Computed values

formula & space group & case & experiment & method & volume [Å³/atom] \\
\hline
tetragonal Hf4MnCu & P4/mmm, no. 123 & - & - & r2SCAN & 19.1 \\
monoclinic Ta3AgSi & Cm, no. 8 & - & - & r2SCAN & 16.9 \\
tetragonal InGaAl2P4 & P-42m, no. 111 & uniaxial strain ∥ [001]: +0.8% & - & PET-OMAD-S (machine-learned potential) & 21.6 \\
hexagonal Mg14ZrNi & P-6m2, no. 187 & - & - & r2SCAN & 21.2 \\
Sr3Mg7Ag2 & R-3m & - & - & r2SCAN & 27.9 \\
Ce4Mn4O11 & Pm & - & - & r2SCAN+U & 13.1 \\
monoclinic Sc4W2In3C3 & C2/c, no. 15 & - & - & r2SCAN & 16.6 \\
MnRu3 & Pmmn & +2.4% biaxial strain in the (001) plane & - & PBEsol & 13.0 \\
Sc2InAl2N5 & R3m & at 1.5 GPa & - & MACE-MPA-0 (machine-learned potential) & 10.5 \\
rhombohedral Mg4ZnSe5 & R3m, no. 160 & - & - & HSEsol & 25.1 \\
tetragonal TcAg2Zn & P4/nmm, no. 129 & - & - & r2SCAN & 17.0 \\
body-centered orthorhombic BeH2 & - & - & volume 8.09 Å³/atom (diffraction) & vdW-DF-cx & 7.7 \\
tetragonal GdRh2In & I4/mmm, no. 139 & - & - & PET-OMat-S (machine-learned potential) & 18.7 \\
rhombohedral InGa3Al4N8 & R3m, no. 160 & - & - & r2SCAN & 11.4 \\
Mg3ZnO4 & I4/mmm & - & - & MACE-MPA-0 (machine-learned potential) & 9.8 \\
monoclinic Cd3ZnSe3Te & Pm, no. 6 & - & - & MACE-MPA-0 (machine-learned potential) & 30.0 \\